Experimental results

CdSr (CsCl type, Pm-3m, Z = 1) | experimental | volume of the unit cell 64.53 Å³
TiPt3 (Pm-3m, Z = 1, experimental value quoted from earlier literature) | experimental | volume of the unit cell 60.05 Å³
ThGe (NaCl type, Fm-3m, Z = 4) | experimental | volume of the unit cell 221 Å³
LuAl3 (Pm-3m, Z = 1) | experimental | volume of the unit cell 73.35 Å³
InTe (NaCl type, Fm-3m, Z = 4, metastable, retained from high pressure, X-ray powder diffraction) | experimental | volume of the unit cell 233.1 Å³
PtSc (CsCl type, Pm-3m, 2 atoms per cell) | experimental | volume of the unit cell 34.9 Å³
H6C6SO2 (P21/c, Z = 4, 100 K, diffraction) | experimental | volume of the unit cell 621 Å³
Cs2NaBiCl6 (Fm-3m, Z = 4, 298 K, diffraction) | experimental | volume of the unit cell 1275 Å³
GaNi (Pm-3m, Z = 1) | experimental | volume of the unit cell 24.28 Å³
LiAl2Pd (Fm-3m, 16 atoms per cell, diffraction) | experimental | volume of the unit cell 221 Å³
Cs2TeH6SO10 (R3, hexagonal axes, Z = 3, diffraction) | experimental | volume of the unit cell 805.9 Å³
Rh3V (L1_2, Pm-3m, 4 atoms per cell) | experimental | volume of the unit cell 54.66 Å³